Calculated properties

Calculations on pyrochlore samarium stannate with DFT (r2SCAN) yield a B_0 of 185 GPa. In the lab, it shows a bulk modulus of 194 GPa (polycrystal, ultrasonic resonance).
Calculations on Y15C19 (space group P4/mnc) with DFT (r2SCAN) yield a B_0 of 118 GPa.
With r²SCAN+U, we obtain for MoO2 (molybdenum dioxide) (space group Pnma) a B_0 of 179 GPa.
With r²SCAN+rVV10, we obtain for ReTl2Cl6 (space group Fm-3m) a B_0 of 24 GPa.
With r²SCAN+U, we obtain for CrAl7Bi4O18 (space group P2) a B_0 of 119 GPa.
With PET-OMAD-S (machine-learned potential), we obtain for InAuZr (space group F-43m) a B_0 of 114 GPa.
Calculations on Al7Fe5Zr (space group Imm2) with DFT (r2SCAN) yield a B_0 of 128 GPa.
Calculations on Mg2C (space group Fm-3m) with DFT (r2SCAN) yield a B_0 of 98 GPa. When it is measured, the bulk modulus is 87 GPa (cubic).
Calculations on zincblende aluminum phosphide with DFT (r2SCAN) yield a B_0 of 90 GPa. Experimentally, it has a bulk modulus of 95 GPa.
Calculations on Ru2Tl2O7 (space group Fd-3m) with DFT (r2SCAN) yield a B_0 of 174 GPa.
With r²SCAN+rVV10, we obtain for Sn2InBi3Se8 (space group C2/m) a B_0 of 36 GPa.
With r²SCAN+rVV10, we obtain for ThRbSe2F (space group P21/m) a B_0 of 26 GPa.
With DFT (r2SCAN), we obtain for Mn3ZrSb8 (space group R-3) a B_0 of 58 GPa.
Calculations on perovskite GaYO3 (space group Pnma) with DFT (r2SCAN) yield a B_0 of 200 GPa.
With DFT (r2SCAN), we obtain for AgNiAs2 (space group P-3m1) a B_0 of 103 GPa.
Calculations on In5MgLa2 (space group I4/mmm) with DFT (r2SCAN) yield a B_0 of 53 GPa.
With DFT (r2SCAN), we obtain for CaMg(PO4)F (space group C2/c) a B_0 of 103 GPa.
With r²SCAN+U, we obtain for Mn2BaO4 (space group Pbcn) a B_0 of 90 GPa.
With DFT (r2SCAN), we obtain for zircon gadolinium vanadate a B_0 of 134 GPa. As measured, it has a bulk modulus of 114.6 GPa (powder, ultrasonic measurements).
With r²SCAN+rVV10, we obtain for GaGe2Sb (space group R3m) a B_0 of 62 GPa.
Calculations on Ag2SiTe3 (space group Cmc21) with SevenNet-0 (machine-learned potential) yield a B_0 of 37 GPa.
Calculations on PbF2 (space group Fm-3m) with SCAN yield a B_0 of 81 GPa. Experiment gives it a bulk modulus of 61.07 GPa (fluorite, single crystal, 300 K, adiabatic, ultrasonic pulse).
Calculations on AgAu (space group Pmmn) with DFT-PBEsol yield a B_0 of 145 GPa.
With DFT (r2SCAN), we obtain for TaTi7C8 (space group Fm-3m) a B_0 of 273 GPa.